Simulation summary

formula & space group & system & theory & remark & result & experiment \\
\hline
Na2ZnMn2O6 & C2/m & - & r2SCAN+U & - & volume 10.9 Å³ per atom & - \\
Cu9V4O18Cl2 & P-1 & - & r2SCAN shifted to the HSE06 gap & - & calculated onset above band gap 0.03 eV; onset of direct absorption at 10 per μm 3.48 eV; direct absorption at 589 nm 0.00 per μm; efficiency of an ideal solar cell 0.5 μm thick by direct absorption 7.4 % & - \\
Na$_4$CdU$_3$N$_8$ & R-3m & - & r2SCAN shifted to the HSE06 gap & - & refractive index at long wavelengths 2.57; electronic permittivity 6.59; refractive index at 589 nm 2.80; birefringence at long wavelengths 0.542; birefringence at 589 nm 0.705; onset of direct absorption at 1 per μm 2.45 eV & - \\
Ca$_2$MgSbBi & Cmc2$_1$ & - & MACE-MPA-0 (machine-learned potential) & without LO-TO splitting & top optical phonon 236 cm⁻¹ & - \\
RbVN$_2$ & Fd-3m & - & PET-MAD-S 1.6 (machine-learned potential) & - & bulk modulus 115 GPa & - \\
CdZnSe2 & Pmn21 & Al on Zn's site, in the growth that favours it most & r2SCAN+rVV10 with HSE06 band edges & - & formation energy with Fermi level at valence band top (charge +1) -1.25 eV; formation energy with Fermi level at valence band top (charge 0) 0.58 eV & - \\
Ag2CuPO4 & P1 & - & r²SCAN & - & elastic constant (C11) 117 GPa; elastic constant (C12) 76.8 GPa; elastic constant (C13) 70.0 GPa; elastic constant (C22) 111 GPa; elastic constant (C23) 71.0 GPa; elastic constant (C33) 93.8 GPa & - \\
Y$_3$SiS$_2$ & Immm & - & r²SCAN & - & reflectance (450 nm) 30 %; reflectance (550 nm) 31 %; reflectance (633 nm) 31 %; reflectance (650 nm) 30 % & - \\
Nb$_4$MoSi$_3$C$_8$ & P3m1 & -0.8% biaxial strain parallel to (0001) & r²SCAN & - & volume 12.5 Å³ per atom & - \\
MgHf$_3$N & Cmcm & - & r²SCAN & - & mean Bader basin volume (Mg) 6.7 Å³; mean Bader basin volume (Hf) 23.3 Å³; mean Bader basin volume (N) 12.2 Å³ & - \\
Y$_5$Fe$_2$Te$_2$ & Cmcm & - & r2SCAN+rVV10 & - & bulk modulus 62 GPa & - \\
SrCa2Ti2O7 & I4/mmm & - & r²SCAN & - & energy above hull 21 meV/atom; cohesive energy 6.33 eV/atom; density 4.25 g/cm³ & - \\
rock-salt PbSe & Fm-3m & +6.75% shear strain between [110] and [001] & rVV10 & - & lowest optical phonon at the zone centre (negative if imaginary) 17.92 cm⁻¹ & - \\
Na6NiO4 & Cc & - & r2SCAN+U & - & electrons per atom (filled shells, Ni 3d) 8.2; band centre from the valence band top (filled shells, Ni 3d) -3.37 eV; electrons per atom (filled shells, O 2p) 5.4; band centre from the valence band top (filled shells, O 2p) -2.02 eV & - \\
Cs2MgGeCl6 & Fm-3m & on the lattice of Cs2CdGeCl6 & vdW-DF3-opt2 & - & lowest optical phonon at the zone centre (negative if imaginary) 46.94 cm⁻¹ & - \\
AgCuHgGeSe$_4$ & I-4 & positive charge carriers (holes) & r2SCAN + SOC & The undoped crystal's own electrons and holes change the coefficient by 10 μV/K or more up to 10¹⁹ per cm³ at 300 K, up to 10²⁰ at 600 K and up to 10²⁰ at 900 K, and the second set's often at heavier doping and lower temperature too. Those values, of which some even have their sign reversed, hang on the gap, and on giving electrons and holes the same relaxation time. r2SCAN can close a real gap & Seebeck coefficient at 300 K (doping 1e+18 per cm³) -49 μV/K; Seebeck coefficient at 300 K (doping 1e+19 per cm³) 114 μV/K; Seebeck coefficient at 300 K (doping 1e+20 per cm³) 159 μV/K; Seebeck coefficient at 300 K (doping 1e+21 per cm³) 63 μV/K & - \\
RbLiHfS$_3$ & Cmcm & - & HSE & - & calculated least direct gap 2.66 eV; calculated band gap with spin-orbit coupling 2.48 eV; calculated least direct gap with spin-orbit coupling 2.64 eV & - \\
MnGaMoO$_6$ & P4$_2$nm & calculated at 600 K & r2SCAN+U & - & cubic forces at classical thermal displacements percent of harmonic 19; four phonon percent of heat carrying phonons scattering 7; tunnelling percent of conductivity 11 & - \\
Sr$_4$Pd$_4$O$_{11}$ & Pm & - & r²SCAN & - & elastic constant (C11) 214 GPa; elastic constant (C12) 91.3 GPa; elastic constant (C13) 126 GPa; elastic constant (C22) 192 GPa; elastic constant (C23) 83.1 GPa; elastic constant (C33) 216 GPa & - \\
beta-gallium monotelluride & - & - & r2SCAN+rVV10 & - & mean linear thermal expansion at 300 K 10.5 ppm/K; mean linear thermal expansion from 300 to 1000 K 10.8 ppm/K; mean Gruneisen parameter at 300 K 0.54; thermal pressure at 300 K 0.70 MPa/K; zero point swelling 0.29 % of volume; volume at 300 K 30.74 Å³/atom & GaTe (C2/m): volume 29.94 Å³/atom (diffraction) \\
glassy Y$_2$O$_3$ & - & N$_\text{i}$ & HSE & this method missed its lab check; a learned potential made the glass & standard deviation over sites of the vertical level above valence band (charge +1 to 0) 0.44 eV; standard deviation over sites of the vertical level above valence band (charge 0 to +1) 0.23 eV; standard deviation over sites of the vertical level above valence band (charge 0 to -1) 0.38 eV; standard deviation over sites of the vertical level above valence band (charge -1 to 0) 0.28 eV; standard deviation over sites of the vertical level above valence band (charge -2 to -1) 0.22 eV; standard deviation over sites of the vertical level above valence band (charge -2 to -3) 0.32 eV & - \\
CuPdAsS$_2$ & Cmc2$_1$ & - & r²SCAN & - & bulk modulus 103 GPa & - \\
MoMnFe4 & F-43m & - & r²SCAN & - & calculated band gap 0.00 eV & - \\
Ca$_2$ZnF$_6$ & P2$_1$/c & - & r²SCAN & - & energy above hull 76 meV/atom; cohesive energy 4.83 eV/atom; density 3.48 g/cm³ & - \\